Simulation summary

When Zr4CuAg (space group #123) (in the unit cell of Zr4AuAg) is calculated with HSE06, the density of states within about 0.2 eV of the Fermi level is 0.500 states/eV per atom. When CsCoCl3 (space group #194) is calculated with PBEsol, the density of states within about 0.2 eV of the Fermi level is 0.864 states/eV per atom, the spin polarisation near the Fermi level is -97.35 % and the largest spin moment on one atom is 2.433 μB. Experiment gives it an ordered moment of 3.11 μB (single crystal, for Co, neutron diffraction). We ran r²SCAN on the (11-20) facet of ordered InTe0.4Se0.2S0.4 (space group #166) (t_film = 8.3 Å) and found that its density of states within about 0.2 eV of the Fermi level is 0.342 states/eV per atom. When NbSnPtS6 (space group P3m1) (+1.12% shear strain between [1-100] and [11-20]) is calculated with HSE06, the density of states within about 0.2 eV of the Fermi level is 0.182 states/eV per atom. We ran PBEsol on the (110) surface of Ti3Ru2 (space group P4/mmm) (8.6 Å film) and found that its density of states within about 0.2 eV of the Fermi level is 0.774 states/eV per atom. We ran HISS on NbMo4 (space group #166) and found that its density of states within about 0.2 eV of the Fermi level is 0.368 states/eV per atom. When Hf6NiPt (space group #200) (in the unit cell of Nb6NiPt) is calculated with HSE06, the density of states within about 0.2 eV of the Fermi level is 0.647 states/eV per atom. We ran MS2 on TaZnIn2 (space group #123) and found that its density of states within about 0.2 eV of the Fermi level is 0.648 states/eV per atom and its mean Fermi velocity is 5.023 10⁵ m/s. We ran LDA on Nb2Pt (space group I4/mcm) and found that its density of states within about 0.2 eV of the Fermi level is 0.982 states/eV per atom. We ran HSE06 on the (100) facet of ZrRh2 (space group #62) (t_film = 5.5 Å) and found that its density of states within about 0.2 eV of the Fermi level is 0.502 states/eV per atom. We ran r²SCAN on MoPd7 (space group #139) and found that its density of states within about 0.2 eV of the Fermi level is 0.846 states/eV per atom. When VRuCoSi3 (space group #160) (under 12 GPa) is calculated with LDA, the density of states within about 0.2 eV of the Fermi level is 0.699 states/eV per atom. We ran HSE06 on Pd2Al (space group #139) and found that its density of states within about 0.2 eV of the Fermi level is 0.252 states/eV per atom and its mean Fermi velocity is 9.483 10⁵ m/s. When Mo2CrMn3 (space group #166) is calculated with MS-PBEl, the density of states within about 0.2 eV of the Fermi level is 1.329 states/eV per atom. We ran PBEsol on the (010) surface of VCr2 (space group Cmcm) (18.2 Å film) and found that its density of states within about 0.2 eV of the Fermi level is 0.703 states/eV per atom. When Hf2Ru (space group #139) is calculated with HSE06, the density of states within about 0.2 eV of the Fermi level is 0.727 states/eV per atom and the mean Fermi velocity is 4.355 10⁵ m/s. When TiV3In2B2 (space group #156) is calculated with HSE06, the density of states within about 0.2 eV of the Fermi level is 0.240 states/eV per atom. We ran HISS on Sr2NbO4 (space group #139) (under 5 GPa) and found that its density of states within about 0.2 eV of the Fermi level is 0.253 states/eV per atom. When Sc3B4 (space group #71) is calculated with LDA, the density of states within about 0.2 eV of the Fermi level is 0.564 states/eV per atom. When TiPd2In (space group #225) is calculated with r²SCAN, the density of states within about 0.2 eV of the Fermi level is 0.805 states/eV per atom, the mean Fermi velocity is 3.212 10⁵ m/s, the shear modulus (Hill average) is 32.76 GPa, the Young's modulus (Hill average) is 91.95 GPa, the elastic constant C11 is 172.2 GPa and the elastic constant C12 is 152.0 GPa. When the (11-20) facet of YAuSi (space group #187) (t_film = 4.3 Å) is calculated with r²SCAN, the density of states within about 0.2 eV of the Fermi level is 0.840 states/eV per atom. When rock-salt YSe (under 1.5 GPa) is calculated with rSCAN, the density of states within about 0.2 eV of the Fermi level is 0.479 states/eV per atom and the mean Fermi velocity is 8.750 10⁵ m/s. We ran MVS on MnPt5 (space group Cmmm) and found that its density of states within about 0.2 eV of the Fermi level is 0.533 states/eV per atom, its spin polarisation near the Fermi level is 6.98 % and its largest spin moment on one atom is 4.124 μB. When SnGeSi (space group #156) (+2% biaxial strain in (0001), no Poisson relaxation) is calculated with revTPSS, the density of states within about 0.2 eV of the Fermi level is 0.043 states/eV per atom. We ran mBEEF on SrRuZn (space group #187) and found that its density of states within about 0.2 eV of the Fermi level is 0.742 states/eV per atom and its mean Fermi velocity is 3.819 10⁵ m/s. When TiMoAl6 (space group #12) is calculated with PBEsol, the density of states within about 0.2 eV of the Fermi level is 0.249 states/eV per atom. When HfMo3N2 (space group P4mm) is calculated with rSCAN, the density of states within about 0.2 eV of the Fermi level is 0.460 states/eV per atom. When AlGa2PBi2 (space group #119) is calculated with LDA, the density of states within about 0.2 eV of the Fermi level is 0.062 states/eV per atom, the shear modulus (Hill average) is 30.22 GPa, the Young's modulus (Hill average) is 76.83 GPa, the elastic constant C11 is 100.5 GPa, the elastic constant C12 is 26.31 GPa and the elastic constant C13 is 40.80 GPa. When TaIrRhNi (space group #47) (in the unit cell of HfIrRhNi) is calculated with r²SCAN, the density of states within about 0.2 eV of the Fermi level is 0.418 states/eV per atom, the mean Fermi velocity is 3.981 10⁵ m/s, the spin polarisation near the Fermi level is -40.69 %, the largest spin moment on one atom is 0.473 μB, the Drude plasma energy (mean over directions) is 3.971 eV and the resistivity times mean free path, ρλ (mean over directions) is 17.02 10⁻¹⁶ Ω m². We ran r²SCAN on Zr6C2B (space group #162) and found that its density of states within about 0.2 eV of the Fermi level is 0.649 states/eV per atom. When FeSn2 (space group #140) (+4.5% [100]/[001] shear strain) is calculated with PBEsol, the density of states within about 0.2 eV of the Fermi level is 0.544 states/eV per atom, the spin polarisation near the Fermi level is -24.35 %, the largest spin moment on one atom is 1.563 μB, the energy relative to the unstrained cell is 6.522 meV/atom and the shear stress is 2.518 GPa. As measured, unstrained FeSn2 (tetragonal, I4/mcm) has an ordered moment of 1.6 μB (for Fe, neutron diffraction). When NiAu2 (space group #65) is calculated with r²SCAN (remark: doubtful: two programs disagree under PBEsol), the density of states within about 0.2 eV of the Fermi level is 0.972 states/eV per atom.